DFT results

| formula | space group | system | experiment | functional | remark | result |
|---|---|---|---|---|---|---|
| Hg₂O₄S | P2/c, No. 13 | - | - | r2SCAN+rVV10 | - | average Bader charge of Hg 0.70 e; average Bader charge of S 4.04 e; average Bader charge of O -1.36 e |
| C₂Mn₅ | C2/c, No. 15 | - | - | r²SCAN | - | K0 139 GPa |
| O₁₁Sm₂Te₄ | C2/c, No. 15 | - | - | r²SCAN | - | K0 58 GPa |
| Rh4Zn | I4/m | - | - | r²SCAN | - | spectral width of the hyperbolic regime 0.00 eV; absorptive part ε2 of the interband dielectric function averaged from 800 to 2500 nm 104 |
| Al₃Ge₂Mg₃Ni | P-62m, No. 189 | - | - | r²SCAN | - | Re εr at 633 nm wavelength 11; ε2 at 633 nm 37 |
| HgTi₂ | I4/mmm, No. 139 | - | - | PBEsol | - | K0 120 GPa |
| CuO₁₂Sr₄Ti₃ | Im-3m, No. 229 | - | - | r²SCAN | - | Ti quadrupolar asymmetry parameter ηQ 0.00; unsigned quadrupole coupling constant (QCC) of Ti 14.7 MHz; highest Ti NQR frequency 3.15 MHz |
| LaPtGa6 | P4/mmm | - | - | r²SCAN | - | average Bader charge of La 1.47 e; average Bader charge of Pt -1.40 e; average Bader charge of Ga -0.01 e |
| A-type O₃Pr₂ | - | - | a = 3.851, c = 5.996 Å (hexagonal La2O3 type) | AM05 | - | unit-cell parameter a 3.866 Å; c lattice constant 6.029 Å |
| Pt₆RhSc | P4/mmm, No. 123 | - | - | r²SCAN | - | imaginary part of the dielectric constant due to interband transitions at 0.5 eV 101; imaginary part of the dielectric constant due to interband transitions at 0.75 eV 73; imaginary part of the dielectric constant due to interband transitions at 1 eV 52; imaginary part of the dielectric constant due to interband transitions at 1.25 eV 37; imaginary part of the dielectric constant due to interband transitions at 1.5 eV 33; imaginary part of the dielectric constant due to interband transitions at 2 eV 30 |
| CO₂ | Pbcn, No. 60 | 3 GPa | CO2 (alpha-CO2 (cubic), Pa-3): highest zone-centre phonon 2344 cm⁻¹ (film, 65 K, infrared transmission spectroscopy) | CHGNet 0.3.0+D3(BJ) (machine-learned potential) | without LO-TO splitting | maximum zone-center phonon frequency (no LO-TO splitting) 2363 cm^-1 |
| Ru₃ScZr₂ | P-3m1, No. 164 | - | - | r²SCAN | - | imaginary part of the dielectric constant due to interband transitions at 0.5 eV 17; imaginary part of the dielectric constant due to interband transitions at 0.75 eV 17; imaginary part of the dielectric constant due to interband transitions at 1 eV 9.4; imaginary part of the dielectric constant due to interband transitions at 1.25 eV 16; imaginary part of the dielectric constant due to interband transitions at 1.5 eV 30; imaginary part of the dielectric constant due to interband transitions at 2 eV 20 |